Task: estimate the DFT-PBEsol result for hexagonal close-packed ruthenium (Ru).
Answer: entropy at 298.15 K 27.47 J/(mol K)
As measured, it has a standard entropy of 6.839 cal/(mol K) (298.15 K).

Task: estimate the PET-OMAD-S (machine-learned potential) result for tetragonal digallium pentatelluride (Ga₂Te₅) in I4/m, No. 87.
Answer: entropy at 298.15 K 304.64 J/(mol K)

Q: What does DFT-r2SCAN give for rhombohedral ordered PbS₀.₅Se₀.₅ in R-3m, No. 166?
A: The entropy at 298.15 K is 97.06 J/(mol K).

Q: What does DFT-PBEsol give for T2-MgAl₂C₂?
A: The entropy at 298.15 K is 70.90 J/(mol K).

Q: What does DFT-r2SCAN give for wurtzite magnesium selenide (MgSe) in P6₃mc, No. 186?
A: The entropy at 298.15 K is 64.40 J/(mol K).
In experiments on MgSe (phase not stated), the standard entropy is 62.8 J/(mol K) (298 K).

Task: estimate the PET-OMAD-S (machine-learned potential) result for tetragonal ordered W₀.₅Mo₀.₅Rh in P4/mmm, No. 123.
Answer: entropy at 298.15 K 66.84 J/(mol K)

Task: estimate the DFT-r2SCAN result for hexagonal AuPd in P-6m2, No. 187.
Answer: entropy at 298.15 K 85.72 J/(mol K)

Q: What does DFT-PBEsol give for TiAl in P-6m2?
A: The entropy at 298.15 K is 54.58 J/(mol K).
Experiment gives TiAl (δ) a standard entropy of 52.3 J/(mol K) (298 K).

Task: estimate the DFT-PBEsol result for wurtzite zinc selenide (ZnSe).
Answer: entropy at 298.15 K 72.80 J/(mol K)
In experiments on ZnSe (F-43m), the standard entropy is 16.8 cal/(mol K) (298 K).

Task: estimate the PET-OMAD-S (machine-learned potential) result for trigonal Pb₂SrS₃ in P-3m1, No. 164.
Answer: entropy at 298.15 K 255.12 J/(mol K)

Task: estimate the DFT-r2SCAN result for tetragonal bismuth oxyselenide (Bi₂O₂Se) in I4/mmm, No. 139 (pressure: 5 GPa).
Answer: entropy at 298.15 K 161.55 J/(mol K)
Experimentally, Bi2O2Se (I4/mmm) has a standard entropy of 180 J/(mol K) (at 298 K, from decomposition pressures).

Q: What does DFT-r2SCAN give for rhombohedral MgSi₂ in R-3m, No. 166?
A: The entropy at 298.15 K is 75.60 J/(mol K).

Q: What does DFT-PBEsol give for hexagonal potassium antimonide (K₃Sb) in P6₃/mmc, No. 194?
A: The entropy at 298.15 K is 204.04 J/(mol K).

Task: estimate the DFT-PBEsol result for tetragonal CaCuN in P4₂/mmc, No. 131.
Answer: entropy at 298.15 K 77.40 J/(mol K)

Q: What does PET-OMAD-S (machine-learned potential) give for hexagonal Be₅Sc in P6/mmm, No. 191?
A: The entropy at 298.15 K is 75.36 J/(mol K).

Q: What does PET-OMAD-S (machine-learned potential) give for rhombohedral ordered Mg₀.₅Cd₀.₅O in R-3m, No. 166?
A: The entropy at 298.15 K is 42.94 J/(mol K).